Calculated properties

Within r2SCAN+U, GaMgMn2O6 (P1) (at 300 K) is found to have a median mean free path of heat-carrying phonons of 51 nm, a median group velocity of heat-carrying phonons of 4.2 km/s and a thermal-conductivity-weighted median phonon lifetime of 9.8 ps.
Within MS-B86bl, BaIrLa2 (R3m) is found to have a density of states within about 0.2 eV of the Fermi energy of 0.938 states/eV per atom and an average v_F of 2.910 10⁵ m/s.
USbBi (P4/nmm) was studied in PET-OMat-S (machine-learned potential), where its V/N equals 29 Å3/atom.
Within r2SCAN+U, Na6FeO4 (Cmc21) is found to have a formation energy from the elements of -1.4 eV per atom.
Within r2SCAN+rVV10, single-layer SnS/Cu (100) is found to have an unrelaxed work of separation W_sep of 1.095 J/m2, an interlayer distance of 2.405 Å, a contact work function of 4.614 eV and a ΔE_vac on adding the sheet of -0.667 eV.
CdO3Zn2 (Cc) was studied in r²SCAN, where its electron effective mass equals 0.14 m₀.
Within r²SCAN, PdSc3Se (Cmcm) is found to have a bulk modulus K of 83 GPa.
CoLaZn3 (P2_1/m) was studied in r²SCAN, where its V/N equals 19 Å3/atom.
Within r²SCAN, CuMg3Rh2 (P4/mmm) is found to have an average Bader charge of Mg of 1.57 e, an average Bader charge of Rh of -1.77 e and an average Bader charge of Cu of -1.19 e.
ordered Mg7In0.5Ga0.5 (P4/mmm) was studied in r²SCAN, where its resistivity–mean free path product along the worst axis equals 10.6 ×10⁻¹⁶ Ω m².
CaNbO8P2 (C2/m) was studied in r²SCAN, where its hole effective mass along the b axis equals 6.0 m₀ and its hole eff. mass (a direction) equals 30 m₀.
La4SrTe5 (C2/m) was studied in r2SCAN+rVV10, where its ε_1 at 633 nm equals 0.92 and its absorptive part ε_2 of the complex permittivity for 633 nm light equals 3.8.
Within r²SCAN, Ba3Pd (Pnma) is found to have an atomisation energy per atom of 2.86 eV per atom and a ρ of 4.65 g/cm^3.
Within r2SCAN+rVV10 shifted to the HSE06 gap, LaS6Sb3 (P2_1/m) is found to have a calculated onset–gap separation (E_onset − E_gap) of 0.43 eV, a direct absorption onset at α = 10 μm⁻¹ of 2.67 eV, an α_direct at λ = 589 nm of 1.9 per μm and an ideal solar conversion efficiency of a 0.5 micron thick PV cell without phonon-assisted absorption of 18.3 %.
Within r²SCAN, Mo5Ta (C2/m) is found to have an EFG tensor eigenvalue V_zz for Ta of -3.13 ×10²¹ V/m², an asymmetry parameter η of the Ta EFG tensor of 0.60, a magnitude of C_Q(Ta) of 240 MHz and a highest NQR transition frequency for Ta of 49.5 MHz.
Within r²SCAN, BCo3LaSi (P6/mmm) is found to have a V/N of 13 Å3/atom.
Cd3SeS2 (Fdd2) was studied in r2SCAN+rVV10, where its √⟨u_a²⟩ of Cd at 298 K equals 0.146 Å, its b-axis RMS displacement of Cd at 298 K equals 0.140 Å, its 298 K rms displacement ⟨u_c²⟩^(1/2) of cadmium atoms equals 0.142 Å, its √⟨u_a²⟩ of Se at 298 K equals 0.133 Å, its b-axis RMS displacement of Se at 298 K equals 0.126 Å and its 298 K rms displacement ⟨u_c²⟩^(1/2) of selenium atoms equals 0.127 Å.
Within r2SCAN+U, Bi3LaNi4O12 (P1) is found to have a maximum atomic magnetic moment μ_max of 1.66 μ_B, a saturation magnetization of 0.00 T and an energy of the lowest non-ferromagnetic order relative to the ferromagnetic state of -66 meV per magnetic atom.
Migration of the hydrogen interstitial in ordered Si0.5Ge0.5 (ordered zinc-blende, q = -1) was studied in r²SCAN, where its E_m (3D) equals 0.88 eV.
Within r2SCAN+rVV10, a random solid solution of Si(S1−xSex)2 (x = 0.75) (Ibam) is found to have a formation energy from the elements of -0.6 eV per atom.
Within PBEsol, TaWNb2P4 (Fmm2) (remark: without LO-TO splitting) is found to have an ω_max(Γ) of 419 1/cm.
Within AM05, NiCuAl2 (P4/mmm) is found to have a density of states within about 0.2 eV of the Fermi energy of 0.237 states/eV per atom and an average v_F of 9.101 10⁵ m/s.
paraelectric antimony sulfoiodide (on the r2SCAN+rVV10 structure) was studied in evGW0, where its calculated band gap equals 2.6 eV. Experimentally, it has a band gap of 1.89 eV (paraelectric orthorhombic Pnma, single crystal, 300 K, optical absorption spectroscopy).
As2Sc3Se (C2/m) (Immm order) was studied in r²SCAN, where its a-axis lattice constant equals 6.702 Å, its unit-cell parameter b equals 11.63 Å, its unit-cell parameter c equals 3.872 Å, its ρ equals 4.901 g/cm^3 and its average nearest-neighbour interatomic distance equals 2.707 Å.
Within r2SCAN+rVV10, Ag2LiSe4V (I-42m) is found to have a d_NN(V–Se) of 2.29 Å, a d_NN(Li–Se) of 2.58 Å and a d_NN(Ag–Se) of 2.61 Å.
An oxygen antisite on the chlorine site in ClErMoO4 (C2/m) was studied in r2SCAN with HSE06 band edges, where its number of singly occupied orbitals in the +1 charge state equals 0.00, its number of singly occupied orbitals in the 0 charge state equals 1 and its number of singly occupied orbitals in the -1 charge state equals 0.00.
Bi2LaLi3S6 (C2/m) was studied in r²SCAN, where its conduction-band effective mass at 4° from the normal to the (001) plane equals 3.5 m₀ and its effective electron mass m*_e (⊥ to that direction) equals 0.51 m₀.
GeVSe3 (P-1) was studied in r2SCAN+rVV10, where its in-plane electron effective mass equals 17 m₀, its electron effective mass m_n* (density of states) equals 7.6 m₀, its N_c at 300 K equals 5.3e+20 cm⁻³, its ΔE to next CB (same spin) equals 0.07 eV, its m_h equals 7.1 m₀ and its in-plane hole mass equals 5.2 m₀.
IO4PPb2 (P2_1/c) was studied in r2SCAN + SOC, where its spin splitting ΔE_VB equals 0.00 meV, its valence-band spin-splitting coefficient α equals 0.00 eV Å, its spin splitting of the conduction band equals 0.00 meV and its CB spin-splitting coefficient α equals 0.00 eV Å.
NiSbYb half-Heusler was studied in AM05 (remark: 4f moments left out), where its density of states within about 0.4 eV of the Fermi energy equals 0.935 states/eV per atom and its largest local spin magnetic moment μ_spin equals 0.000 μ_B.
Cu4Pt3 (R3) was studied in r²SCAN, where its density of states within about 0.4 eV of the Fermi energy equals 0.652 states/eV per atom.
Within r²SCAN, a hydrogen interstitial defect in B6Ni20Zn3 (Fm-3m) is found to have a binding energy of an extra hydrogen atom to the host lattice of -0.14 eV, a volume change on inserting one H atom of 2.4 Å³ and a net spin moment change of the simulation cell after inserting one hydrogen atom of 0.00 μ_B.